At the r²SCAN level, Cs2NaAgF6 (space group Fm-3m) (at 300 K) shows a median mean free path Λ of thermal energy carriers of 20 nm, a median phonon group velocity (heat-carrying modes) of 2.0 km/s and a median heat-carrier lifetime of 9.1 ps. According to r2SCAN+rVV10, TlSbSe2 (space group P2_1/m) has an average Tl Bader charge of 0.54 e, an average Sb Bader charge of 0.98 e and an average Se Bader charge of -0.76 e. According to r²SCAN, ordered CuInTe0.5S1.5 (space group C2) (at 300 K) has a 50% thermal conductivity accumulation frequency at 100 nm grain size of 42 cm^-1 and a 90% thermal conductivity accumulation frequency at 100 nm grain size of 91 cm^-1. At the r²SCAN level, Mg7Ir2Au2 (space group P-1) shows a ρλ figure of merit along the worst transport axis of 21.5 ×10⁻¹⁶ Ω m². According to r²SCAN, recoil-free γ-ray resonance absorption by antimony-121 in tetragonal Heusler Rh2MnSb has a δ(Sb) relative to InSb of 3.23 mm/s, a signed quadrupole coupling constant (QCC) of Sb of 1.75 mm/s, an electric field gradient (EFG) V_zz at antimony nuclei of -4.00 ×10²¹ V/m² and an asymmetry parameter η of the Sb EFG tensor of 0.00. At the HSE06 with spin–orbit coupling level, HfSeS (space group P3m1) shows a Seebeck coefficient at zero doping and T = 900 K of 4 μV/K. At the r²SCAN level, LaNiSi (space group I4_1md) shows a λ_ep of 0.77, a share of the total EPC constant due to the three lowest-frequency phonon branches of 29 %, a superconducting transition temperature of 5.3 K, an anisotropic superconducting transition temperature of 6.3 K, a McMillan T_c of 5.9 K and a critical temperature T_c estimated with the Allen–Dynes equation of 6.1 K. When LaNiSi (I41md) is measured, the electron–phonon coupling constant is 0.48 (polycrystal, by McMillan's formula, from Tc and the calorimetric Debye temperature) and the superconducting temperature is 1.25 K (by magnetic susceptibility, on a polycrystal). At the BEEF-vdW level, WRu2Ir (space group P4/mmm) shows a lowest zone-centre optic mode frequency (negative when imaginary) of 89.96 cm^-1. At the HSE06 with spin–orbit coupling level, electrons in CaAgInF6 (space group P42nm) shows a Seebeck coefficient S at T = 900 K and doping concentration 1e+18 cm⁻³ of -562 μV/K, a Seebeck coefficient S at T = 900 K and doping concentration 1e+19 cm⁻³ of -365 μV/K and a Seebeck coefficient S at T = 900 K and doping concentration 1e+20 cm⁻³ of -180 μV/K. At the HSE06 with spin–orbit coupling level, hole-type charge carriers in ordered In0.875Ga0.125P (space group F-43m) shows a Seebeck coefficient S at T = 900 K and doping concentration 1e+18 cm⁻³ of 680 μV/K, a Seebeck coefficient S at T = 900 K and doping concentration 1e+19 cm⁻³ of 482 μV/K, a Seebeck coefficient S at T = 900 K and doping concentration 1e+20 cm⁻³ of 288 μV/K and a Seebeck coefficient S at T = 900 K and doping concentration 1e+21 cm⁻³ of 114 μV/K. According to r2SCAN with HSE06 band edges, an interstitial copper atom (Cu(i)) in 4BS (Pb5O4(SO4)) (in the growth that favours it most) has a defect formation energy of the +2 charge state for E_F at the valence band edge of -1.17 eV, a defect formation energy of the +1 charge state for E_F at the valence band edge of -0.36 eV and a defect formation energy of the -1 charge state for E_F at the valence band edge of 5.38 eV. According to Boltzmann equation in PET-MAD, on a structure that the potential relaxed and DFT didn't, Mg3Sb2 (space group P2/m) (temperature: 300) has a relative coherence contribution to the lattice thermal conductivity at 300 K (BTE, machine-learned potential) of 35.59 %, a fraction of the scattering of heat-carrying phonons arising from four-phonon (4ph) processes at 300 K in a Boltzmann transport calculation with a machine learning interatomic potential (MLIP) of 14.9 %, a phonon mean free path at 50% cumulative lattice thermal conductivity at 300 K (BTE, machine-learning potential) of 3.8 nm, a κ_lat (a axis, 300 K, MLIP-BTE) of 0.49 W/mK, a κ_ph,b (300 K, MLIP + BTE) of 0.83 W/mK and a lattice thermal conductivity along the c axis at 300 K (BTE, MLIP) of 0.45 W/mK. In the lab, Mg3Sb2 (P-3m1) shows a thermal conductivity of 1.55 W/(m K) (single crystal, in the basal plane, steady state below 300 K) and a thermal conductivity of 1.4 W/(m K) (300 K, lattice part, undoped p-type, approximate). According to r²SCAN, Sc3Mg2Ag4 (space group P-3m1) has an interband ε_2 averaged over 800–2500 nm of 39. According to r2SCAN+rVV10, Cu3VSe4(110) (P-43m)/BiAlO3(11-20) (R3c) has a shortest interfacial contact distance of 1.89 Å. According to r²SCAN, B-type Lu2Si2O7 has a formation energy from the elements of -3.45 eV/atom. According to r2SCAN+rVV10, Fr2Ga2As2O (space group C2/m) has an average Fr Bader charge of 0.76 e, an average Ga Bader charge of 0.98 e, an average As Bader charge of -1.06 e and an average O Bader charge of -1.36 e. According to r²SCAN, V5Fe2 (space group C2/m) (remark: metallic, and in good metals electrons carry most of the heat) has a Pugh's ratio B/G of 1.86, a longitudinal sound velocity of 5.77 km/s, a transverse wave speed c_T of 3.23 km/s, a mean sound velocity v_m of 3.59 km/s, a Debye temperature (Θ_D) of 458 K and a theoretical minimum κ_L of 1.2 W/mK. At the r2SCAN+rVV10 level, amorphous aluminum barium silicon oxynitride (Ba/(Al+Ba+Si) = 0.2, Si/(Al+Ba+Si) = 0.18, N/(N+O) = 0.34) (remark: a learned potential made the glass) shows a Cahill-Watson-Pohl minimum thermal conductivity at T = 300 K of 1.1 W/mK, a high-T Cahill-Watson-Pohl minimum thermal conductivity of 1.3 W/mK, a P-wave velocity V_P of 6.38 km/s and a transverse speed of sound of 3.52 km/s. At the r²SCAN level, recoil-free γ-ray resonance absorption by ruthenium-99 in Mg2Ru5AlB2 (space group P4/mbm) shows an average isomer shift relative to Ru metal of -0.29 mm/s. According to r²SCAN, LaAg3Zn2 (space group P6/mmm) has a B_0 of 84 GPa. At the r2SCAN+rVV10 level, SnS2 (space group R-3m) shows a hull distance of 26 meV atom⁻¹, an E_coh of 3.70 eV/atom, a ρ of 3.93 g cm⁻³ and a ΔE_f with SOC of -0.490 eV/atom. Experimentally, SnS2 (P-3m1) has a cohesive energy of 3.49 eV per atom (heats of formation) and a formation enthalpy of -0.532 eV/atom (298 K). Experimentally, SnS2 (berndtite, P-3m1) has a density of 4.5 g/cm³ (synthetic). According to r2SCAN+rVV10, In(101) (I4/mmm)/InSiTe3(0001) (P-31m) has a shortest interfacial contact distance of 3.21 Å and an interface dipole of -0.789 eV. At the DFT-LDA level, Zr3Fe2Ir (space group P4/mmm) (remark: doubtful: it includes the strain energy of another functional's geometry) shows a formation energy from the elements of -0.40 eV/atom. At the r²SCAN level, Ca2Pd4Ge3 (space group Cmce) shows a free-carrier plasma frequency of 4.00 eV, an rms Fermi velocity ⟨v_F²⟩^(1/2) of 5.14 ×10⁵ m/s, a ρ_0 × λ of 17.0 ×10⁻¹⁶ Ω m², a minimum plasma frequency of 3.91 eV, a maximum Drude plasma frequency of 4.10 eV and an electrical resistivity times electron mean free path (ρ·λ) for transport along the best axis of 16.0 ×10⁻¹⁶ Ω m². At the HSE06 with spin–orbit coupling level, InS (space group R3m) shows an intrinsic thermopower at 900 K with a scattering rate proportional to the density of states of -884 μV/K. According to PBE0, LiBeBO3 (space group P-1) has a mean atomic volume of 8.5 Å3/atom. When it is measured, the volume is 8.54 Å³/atom (293 K, diffraction). At the DFT-LDA level, a neutral Cs interstitial in CsPbBiCl6 (space group P312) (27-atom cell) (remark: doubtful) shows a net μ_spin per cell of 0.249 μ_B and a largest local spin magnetic moment μ_spin of 0.034 μ_B. At the r²SCAN level, KBa2Nb2MoO9 (space group P-3m1) shows a mean atomic volume of 13.4 Å3/atom. At the HISS+SOC level, Sc3Co6CdIn2 (space group C2/m) shows a mean atomic volume of 14.9 Å3/atom. At the r2SCAN+rVV10 level, BaSn3Te4 (space group Cmmm) shows a stiffness matrix element C11 of 75.7 GPa, a stiffness matrix element C12 of 6.1 GPa, a stiffness matrix element C13 of 45.8 GPa, a stiffness matrix element C22 of 115 GPa, a stiffness matrix element C23 of 4.6 GPa and a stiffness matrix element C33 of 71.6 GPa. At the GGA-PBE level, cubic diamond (C) shows a B_0 of 434 GPa. Experiment gives it a bulk modulus of 442 GPa (diamond, isothermal). According to r²SCAN, CoIr (space group Pmma) has a volume scaling exponent of the magnetic moment of 1.36 and a B of 272 GPa.